PbPdP$_{2}$O$_{7}$ (space group Pnma)
functional: DFT-r2SCAN
volume: 13.6 Å³ per atom

ordered Rb$_{2}$K$_{4}$Sb$_{0.5}$As$_{0.5}$Bi (space group Imm2)
functional: MACE-MPA-0 (machine-learned potential)
volume: 46.0 Å³ per atom

copper aluminate (space group Fd$\bar{3}$m), at a pressure of 3 GPa
functional: DFT-r2SCAN
volume: 9.3 Å³ per atom
lab value: CuAl2O4 (Fd-3m) at ambient pressure: volume 9.33 Å³/atom (diffraction)

CrFeCoRu (space group I-4m2), 3 + 3 superlattice
functional: MACE-MPA-0 (machine-learned potential)
volume: 11.8 Å³ per atom

Ir$_{3}$PtAl$_{4}$ (space group P4/mmm)
functional: DFT-PBEsol
volume: 13.7 Å³ per atom

ZnBeMn$_{2}$Ga$_{4}$Mo$_{3}$O$_{16}$ (space group P3m1)
functional: DFT-HSE06
volume: 10.6 Å³ per atom

CGa4Cl6O (space group R3m)
functional: HSE06+D3
volume: 26.6 Å³ per atom

BaCr2(P2O7)2 (space group P-1)
functional: r²SCAN+U
volume: 13.2 Å³ per atom

inverse spinel magnesium orthostannate (space group Imma)
functional: DFT-r2SCAN
volume: 11.5 Å³ per atom

ordered CaTiSn$_{0.5}$Si$_{0.5}$O$_{5}$ (space group C2)
functional: DFT-HSE06
volume: 12.4 Å³ per atom

KFe$_{2}$Br$_{8}$ (space group C2/m)
functional: r²SCAN+U+rVV10
volume: 36.5 Å³ per atom

CsMgSbTe3 (space group Cmc21)
functional: r²SCAN+rVV10
volume: 37.1 Å³ per atom

Ra$_{2}$Mg(PO$_{4}$)$_{2}$ (space group P2$_{1}$/c)
functional: DFT-r2SCAN
volume: 15.4 Å³ per atom

δ-LiV$_{2}$O$_{5}$
functional: DFT-r2SCAN
volume: 12.4 Å³ per atom
lab value: volume 12.53 Å³/atom (diffraction)

NaCuMnSe2 (space group P3m1)
functional: DFT-HSE06
volume: 21.5 Å³ per atom

Co$_{3}$PtNi$_{2}$ (space group C2/m)
functional: DFT-PBEsol
volume: 11.3 Å³ per atom